First-principles data

| Crystal | Space group | System | Theory | Result | experiment |
|---|---|---|---|---|---|
| Ca$_6$MgIn$_5$ | Cmmm, no. 65 | - | r2SCAN | Re(ε) at 633 nm -5.1; imaginary part of the dielectric function at 633 nm 14 | - |
| Ti$_7$Zn$_3$ | C2/m, no. 12 | - | r2SCAN | ω$_p$ 1.82 eV; root-mean-square Fermi velocity 1.72 ×10⁵ m/s; bulk resistivity × electron mean free path 27.8 ×10⁻¹⁶ Ω m²; lowest free-carrier plasma energy 1.30 eV; ω$_p$,max 2.09 eV; figure of merit ρλ along the optimal transport axis 21.4 ×10⁻¹⁶ Ω m² | - |
| LaRhGe | - | film, in (11$\bar{2}$0) orientation,, ~8 Å thick, indexed on the ordered crystal's axes, outermost Ge replaced by Pb | vdW-DF2 | work function 4.26 eV | - |
| NH4At | Imm2 | -2% biaxial strain in the (001) plane | N12 | minimum optical phonon frequency ω$_{min}$ at the Γ point (imaginary modes negative) -79.30 1/cm; ⟨ε$_∞$⟩ 3.013; mean long-wavelength refractive index 1.736 | - |
| double perovskite Ba$_2$ScNbO$_6$ | - | - | HSE06 | crystallographic density D$_x$ 6.096 g/cc; average distance from each atom to its closest neighbor 2.185 angstrom; a-axis lattice constant 8.213 angstrom; mean Sc-site bond distance (CN = 6) 2.117 angstrom | a = 8.234 Å (X-ray powder diffraction) |
| SrTeO$_4$ (strontium tellurate) | Pbcn, no. 60 | p-type transport | r²SCAN+SOC | Seebeck coefficient at 300 K and a carrier concentration of 1e+18 cm⁻³ 728 uV/K; Seebeck coefficient at 300 K and a carrier concentration of 1e+19 cm⁻³ 529 uV/K; Seebeck coefficient at 300 K and a carrier concentration of 1e+20 cm⁻³ 334 uV/K; Seebeck coefficient at 300 K and a carrier concentration of 1e+21 cm⁻³ 160 uV/K | - |
| Sc$_2$Pt$_3$Zn$_2$ | C2/m, no. 12 | - | r2SCAN | absorption cross section per unit volume of a small sphere in water from 400 to 700 nm 21 μm²/μm³; absorption cross section per unit volume of a small sphere in water from 700 to 1350 nm 5.4 μm²/μm³ | - |
| MgSbAsO$_6$ | P$\bar{3}$1c, no. 163 | at T = 600 K | r2SCAN | median mean free path of heat-carrying phonons 17 nm; median phonon group velocity (heat-carrying modes) 3.7 km/s; median phonon lifetime (heat-carrying modes) 4.6 ps | - |